DFT results

La<sub>5</sub>Au<sub>2</sub>C<sub>2</sub> [Pbam, orthorhombic] was studied in r2SCAN (remark: metallic, and in good metals electrons carry most of the heat), where its B/G equals 2.67, its longitudinal sound velocity v<sub>L</sub> equals 3.11 km/s, its transverse acoustic velocity equals 1.55 km/s, its average speed of sound equals 1.74 km/s, its Debye temperature equals 174 K and its κ<sub>L</sub>,min equals 0.39 W/m·K.
a Mo<sub>2</sub>TcSi(111) slab [P4<sub>2</sub>/mmc, tetragonal] was studied in r2SCAN, where its γ<sub>surf</sub> equals 2.79 J/m².
The (010) surface of In3Al2As4Sb [Imm2] (8.5 Å film) was studied in HSE06, where its calculated energy band gap equals 1.28 eV.
Sc5Co4Ni [P4/mmm] was studied in r2SCAN (remark: metallic, and in good metals electrons carry most of the heat), where its B/G equals 1.62, its longitudinal sound velocity v<sub>L</sub> equals 5.82 km/s, its transverse acoustic velocity equals 3.38 km/s, its average speed of sound equals 3.75 km/s, its Debye temperature equals 448 K and its κ<sub>L</sub>,min equals 1.1 W/m·K.
Within r2SCAN+rVV10, C18H16BrS8 [P-1] is found to have a mean atomic volume of 11.8 Å³/atom. When C18H16BrS8 (P-1) is measured, the volume is 12.35 Å³/atom (293 K, diffraction).
C<sub>4</sub>H<sub>10</sub>N<sub>4</sub>Si [P2<sub>1</sub>, monoclinic] was studied in r2SCAN+rVV10, where its incompressibility equals 9 GPa.
Within r2SCAN, Ba<sub>2</sub>In<sub>7</sub>Sn [P-4m2, tetragonal] is found to have an unscreened Drude plasma energy of 4.59 eV, an unscreened plasma energy (minimum over polarisation directions) of 1.89 eV, a ħω of the lowest plasmon of 10.51 eV, a plasmonic FOM (−Re ε/Im ε) at 633 nm of 0.11, a solar-weighted absorptance of an optically thick sample of 37 % and a light transmittance τ<sub>v</sub> of a 10 nm layer of 18 %.
tetragonal CdAs<sub>2</sub>(110) on tetragonal MgF<sub>2</sub>(101) was studied in r2SCAN+rVV10 with HSE06 band edges, where its valence band discontinuity ΔE<sub>v</sub> (positive if higher in CdAs<sub>2</sub>) equals 6.75 eV and its conduction band discontinuity ΔE<sub>c</sub> (positive if higher in CdAs<sub>2</sub>) equals -1.97 eV.
Within r2SCAN, Sr<sub>3</sub>La<sub>3</sub>CoPd<sub>5</sub>As<sub>6</sub> [P31m, trigonal] is found to have a rigidity modulus of 38 GPa and a tensile modulus of 98 GPa.
Y3BiMgSe3 [Pm-3m] was studied in r2SCAN+rVV10, where its E<sub>form</sub> equals -1.55 eV per atom.
Within r2SCAN, TlAgZnF<sub>6</sub> [P-31c, trigonal] is found to have a per-axis rms displacement of Tl atoms from equilibrium at 0 K of 0.039 angstrom, a per-axis rms displacement of Ag atoms from equilibrium at 0 K of 0.048 angstrom, a per-axis rms displacement of Zn atoms from equilibrium at 0 K of 0.048 angstrom and a per-axis rms displacement of F atoms from equilibrium at 0 K of 0.072 angstrom.
Sb vacancy in BaSbO2Cl [Cmcm] was studied in r2SCAN with HSE06 band edges (remark: further charges may be stable), where its E(2-/3-) - E<sub>VBM</sub> equals 2.39 eV and its E<sub>CBM</sub> - E(2-/3-) equals 1.59 eV.
SeI3 [C2/m] was studied in r2SCAN+rVV10, where its atomization energy per atom equals 1.77 eV per atom, its mass density equals 4.73 g/cc and its heat of formation with spin-orbit effects included equals -0.006 eV per atom.
BiTiSiO<sub>5</sub> [P1, triclinic] was studied in r2SCAN+U+rVV10, where its mean atomic volume equals 13.4 Å³/atom.
Within r2SCAN+rVV10 with HSE06 band edges, Zr<sub>Tm</sub> in thulium oxide iodide [P4/nmm, tetragonal] is found to have an emission linewidth at 300 K for hole capture by the 0 charge state of 0.51 eV.
CsTbCdSe<sub>3</sub> [Cmcm, orthorhombic] (at 300 K) was studied in r2SCAN+rVV10, where its lattice contribution to the thermal conductivity parallel to a equals 2.0 W/m·K, its lattice thermal conductivity along the b axis equals 0.60 W/m·K and its lattice thermal conductivity along the c axis equals 1.4 W/m·K.
C<sub>4</sub>H<sub>7</sub>NO<sub>5</sub> [P2<sub>1</sub>2<sub>1</sub>2<sub>1</sub>, orthorhombic] was studied in r2SCAN+rVV10, where its valence-band separation E<sub>v1</sub> − E<sub>v2</sub> equals 0.00 eV.
Within r2SCAN+U, Mn2(PO4)F [C2/c] is found to have a dE_g/dP of 1.8 meV/GPa, a calculated V(dE_g/dV) of -0.20 eV, a calculated volume deformation potential of the minimum direct band gap of -1.26 eV, a volume scaling exponent of the magnetic moment of 0.05 and a bulk modulus of elasticity of 111 GPa.
Ti<sub>5</sub>FeSb<sub>3</sub> [P6<sub>3</sub>/mcm, hexagonal] was studied in r2SCAN, where its magnetization equals 0.094 T and its spin polarization of the density of states at the Fermi level equals 35 %.
Within r2SCAN with HSE06 band edges, Ti<sub>Zr</sub> in Zr<sub>5</sub>Ti<sub>7</sub>O<sub>24</sub> [Pc, monoclinic] (site 2a at 0 0.08 0) (remark: Its formation energy is below zero at every Fermi level, so either the crystal takes up this defect in bulk, or a competing phase that would limit it isn't listed) is found to have an E(2+/0) - E<sub>VBM</sub> of 0.74 eV and an E<sub>CBM</sub> - E(2+/0) of 4.10 eV.
V2WRu5 [Pbam] was studied in r2SCAN, where its CIE L* equals 85, its CIE 1976 a* coordinate equals 0.00, its yellowness (b*) equals 0.00 and its colour coordinate C* (CIELAB) equals 0.00.
TaNbAs<sub>4</sub> [Cm, monoclinic] (+3% uniaxial strain along [001]) was studied in PBEsol, where its mean atomic volume equals 18.0 Å³/atom.
Rb3Mg2US6 [C2/m] was studied in r2SCAN+rVV10, where its calculated energy band gap equals 1.52 eV.
Ba2Zn2O2TeSe [P3m1] was studied in r2SCAN + spin-orbit coupling, where its intrinsic Seebeck coefficient at 600 K equals -266 μV/K and its intrinsic Seebeck coefficient at 900 K equals -235 μV/K.
Within r2SCAN+rVV10, K<sub>2</sub>TlVSe<sub>4</sub> [I-42m, tetragonal] is found to have an energy above the convex hull of 19 meV/atom, an atomization energy per atom of 3.52 eV per atom, a mass density of 4.57 g/cc and a heat of formation with spin-orbit effects included of -1.013 eV per atom.
La<sub>5</sub>Sn<sub>2</sub>C<sub>2</sub> [Pbam, orthorhombic] was studied in r2SCAN, where its density of states at the Fermi level equals 0.29 per eV per atom.
O<sub>i</sub> in Ge(SO<sub>3</sub>)<sub>2</sub> [P2<sub>1</sub>/c, monoclinic] was studied in DD-RSH-CAM (remark: further charges may be stable), where its E(0/2-) - E<sub>VBM</sub> equals 7.09 eV and its E<sub>CBM</sub> - E(0/2-) equals 0.19 eV.
Rb<sub>2</sub>TeSe<sub>4</sub> [C2/m, monoclinic] was studied in r2SCAN+rVV10, where its nearest-neighbour Se–Se distance equals 2.38 angstrom, its d<sub>NN</sub>(Te–Se) equals 2.84 angstrom and its d<sub>NN</sub>(Rb–Se) equals 3.47 angstrom.
Ca2FeB10 [Pbam] was studied in r2SCAN, where its calculated energy band gap equals 0.00 eV.
Within r2SCAN+rVV10, (H<sub>3</sub>O)ClO<sub>4</sub> [P2<sub>1</sub>/c, monoclinic] is found to have an energy above the convex hull of 63 meV/atom, an atomization energy per atom of 3.03 eV per atom and a mass density of 2.24 g/cc.
Within r2SCAN, Eu(CH<sub>3</sub>ON)<sub>2</sub>(HCO<sub>2</sub>)<sub>3</sub> [C2, monoclinic] is found to have a local magnetic moment on Eu of 5.99 μ_B.
HgCd<sub>3</sub>O<sub>4</sub> [Pmn2<sub>1</sub>, orthorhombic] was studied in HSE06 + spin-orbit coupling, where its 300 K intrinsic carrier concentration equals 1.3e+14 cm^-3, its 600 K intrinsic carrier concentration equals 1e+17 cm^-3 and its 900 K intrinsic carrier concentration equals 1.3e+18 cm^-3.